First-principles data

With r²SCAN, we obtain for clinopyroxene zinc metasilicate (space group C2/c) a bulk elastic modulus of 87 GPa. As measured, ZnSiO3 (C2/c) has a bulk modulus of 75 GPa (clinopyroxene HT-C2/c).
Calculations on ZnPt3O8 (space group R-3m) with r²SCAN+rVV10 yield a Bader partial charge averaged over Zn sites of 1.42 e, a Bader partial charge averaged over Pt sites of 1.72 e and a Bader partial charge averaged over O sites of -0.82 e.
Calculations on RbAgS₃ (space group C2/c) with r²SCAN+rVV10 shifted to the HSE06 gap yield a calculated E_onset − E_g of 0.47 eV, a direct absorption onset at α = 10 μm⁻¹ of 2.83 eV, a coefficient of direct absorption for 589 nm light of 0.00 per μm and a photovoltaic efficiency limit of a 0.5 μm film from direct optical transitions of 10.9 %.
With r²SCAN+rVV10, we obtain for LaNdSe3 (space group Pnma) a density of 6.31 g/cm^3 and a formation energy with respect to competing phases of -6 meV/atom.
Calculations on Ca₃AsBrCl₂ (space group P4/mmm) (fixed Ca₃PBrCl₂ cell) with r²SCANh yield a calculated band gap E_g of 2.57 eV.
Calculations on Ba vacancy in BaNb2O6 (space group Pbam) (in the growth that favours it most) with r²SCAN with HSE06 band edges yield a formation energy with the Fermi level at midgap of 1.20 eV.
Calculations on PrZn₃As₃ (space group P6₃/mmc) with r²SCAN yield an average electron effective mass of 0.44 m_e.
Calculations on Ba₂CuZnCr₂F₁₄ (space group C2/c) with r²SCAN+U yield an on-site magnetic moment m_Cu of -0.77 Bohr magnetons and an on-site magnetic moment m_Cr of 2.39 Bohr magnetons.
Calculations on YAuGe (space group P6₃mc) with vdW-DF2 yield a formation energy per atom of -0.75 eV/atom.
Calculations on ThP4O12 (space group P-1) with r²SCAN yield an electron effective mass for density of states calculations of 21 m_e, an electron effective density of states (Nc) at 300 K of 2.4e+21 per cm³, a gap to the next-higher conduction band of 0.00 eV, an effective hole mass of 13 m_e, a m_h* (DOS) of 11 m_e and an effective density of states at the valence band edge at 300 K of 8.6e+20 per cm³.
With HSE06, we obtain for Cs₂CeNp₃O₁₂ (space group R3̄m) a calculated direct gap E_g^dir of 3.51 eV.
Calculations on chalcopyrite cadmium tin arsenide ((110)-plane biaxial strain: +1.5%) with mTASK yield a median photon energy of the optical transitions of 3.651 eV.
Calculations on Ca₂MoN₃ (space group P1̄) with r²SCAN yield an average electron effective mass of 1.00 m_e.
With r²SCAN+rVV10, we obtain for the Sc(0001)/rock salt-structured KCl(001) interface an interface spacing of 2.35 angstrom.
Calculations on SrY3S4 (space group Cmmm) with r²SCAN yield a Bader partial charge averaged over Sr sites of 1.39 e, a Bader partial charge averaged over Y sites of 1.77 e and a Bader partial charge averaged over S sites of -1.67 e.
With Boltzmann equation in PET-MAD, on a structure that the potential relaxed and DFT didn't, we obtain for Li₆SbTe₄I₃ (space group R3) (temperature: 300) a mean phonon thermal conductivity κ_ph at 300 K from the Peierls-Boltzmann equation with a learned interatomic potential of 1.23 W/mK, a largest principal value of the lattice thermal conductivity tensor at 300 K (machine learning interatomic potential, phonon BTE) of 1.25 W/mK, a lattice contribution to the thermal conductivity at 300 K, minimized over direction (Boltzmann equation, ML interatomic potential) of 1.22 W/mK, a κ_ph anisotropy ratio (max/min, 300 K, MLFF + BTE) of 1.03, a κ_L,avg (300 K, isotopically pure, BTE, MLIP) of 1.24 W/mK and an avg. phonon linewidth/frequency (300 K, BTE, ML potential) of 3.06 %.
Calculations on SrMnRuGe₂ (space group I4̄m2) with r²SCAN yield a G of 50.8 GPa, a tensile modulus of 125 GPa, a Poisson ratio of 0.23, a density of 6.70 g/cm^3, a K of 74.5 GPa and an A^U of 0.56.
With r²SCAN, we obtain for ScIr₅SnB₃ (space group Pmc2₁) a total magnetic moment per atom of 0.00 μB/atom.
Calculations on SrTaNO₂ (space group I4cm) with GGA-PBEsol (remark: doubtful) yield a low-frequency dielectric constant of 47.4. In experiments on SrTaNO2 (alloy, I4/mcm), the static permittivity is 80 (film, capacitance).
Calculations on Hg₄ZnSeTe₄ (space group I4̄m2) with Stillinger-Weber (force field) yield a G_H of 15.97 GPa, an isotropic Young's modulus in the Voigt–Reuss–Hill (VRH) scheme of 42.94 GPa, a second-order elastic constant C11 of 71.19 GPa, a second-order elastic constant C12 of 30.28 GPa, a second-order elastic constant C13 of 37.29 GPa and a second-order elastic constant C33 of 61.63 GPa.
With r²SCAN and HSE06, we obtain for manganese silicon nitride (space group Pna2₁) (remark: signs depend on the cell's orientation) a piezoelectric stress coefficient e15 of -0.31 C/m², a piezoelectric stress coefficient e24 of -0.23 C/m², a piezoelectric stress coefficient e31 of -0.42 C/m², a piezoelectric stress coefficient e32 of -0.54 C/m² and a piezoelectric stress coefficient e33 of 0.69 C/m².
Calculations on V2FeAl (space group I4/mmm) with r²SCAN yield a Fermi-level DOS projected onto V 3d orbitals (per eV per V atom) of 0.55, a Fermi-level DOS projected onto Fe 3d orbitals (per eV per Fe atom) of 0.96 and a Fermi-level DOS projected onto Al 3p orbitals (per eV per Al atom) of 0.17.
Calculations on Sr3AuZn (space group Pmmn) with r²SCAN yield a ρλ product along the least favorable axis of 26.9 ×10⁻¹⁶ Ω m².
Calculations on CaMnMo2O8 (space group I-4m2) with r²SCAN+U yield an average volume per atom of 14.0 Å³ per atom.
Calculations on Ca2TeSe (space group R-3m) with r²SCAN+rVV10 (remark: without LO-TO splitting) yield a top zone-centre optical mode of 242 cm-1.
With r²SCAN, we obtain for CaSi2 (space group I41/amd) a G of 44 GPa and a tensile modulus of 108 GPa.
With r²SCAN, we obtain for NdRh₄B₄ (space group P4₂/nmc) a root-mean-square displacement of Nd along one axis at 0 K of 0.032 angstrom, a root-mean-square displacement of Rh along one axis at 0 K of 0.034 angstrom and a root-mean-square displacement of B along one axis at 0 K of 0.063 angstrom.
With GGA-PBEsol, we obtain for La₂GaGe (space group Fm3̄m) a lowest zone-center optical phonon frequency (negative if imaginary) of 113.1 cm-1.
With WC, we obtain for Ge substituting for Al in Y3AlN (space group Pm-3m) (1 in 7) an average DOS within approximately ±0.4 eV of the Fermi level of 0.406 states/eV per atom.
Calculations on monoclinic PaCl₅(110) grown on cubic Si(111) with r²SCAN+rVV10 yield a shortest nearest-neighbor distance across the interface of 2.20 angstrom.
Calculations on Co₂NiGa (space group P4/mmm) with GGA-PBEsol yield an average volume per atom of 11.0 Å³ per atom.
With r²SCAN, we obtain for CaZr₂TeO₈ (space group Cmmm) (T = 300 K) a frequency at which the normalised accumulated lattice thermal conductivity reaches 50% of 82 cm-1 and a frequency at which the normalised accumulated lattice thermal conductivity reaches 90% of 221 cm-1.